1. rock-salt GaN [Fm-3m]: PET-OMAD-S (machine-learned potential) average linear thermal expansion coefficient at room temperature 12.08 ppm/K, Grüneisen parameter at room temperature 2.480, Cp at room temperature 40.94 J/(mol K), S(298.15 K) 38.82 J/(mol K); vs experiment: GaN (P63mc): heat capacity 35.16 J/(mol K) (300 K, handbook value), standard entropy 36.4 J/(mol K) (at 298 K, by low-temperature heat-capacity calorimetry); GaN (hexagonal, P63mc): linear thermal expansion coefficient 5.59 10⁻⁶/K (used for in-plane mismatch)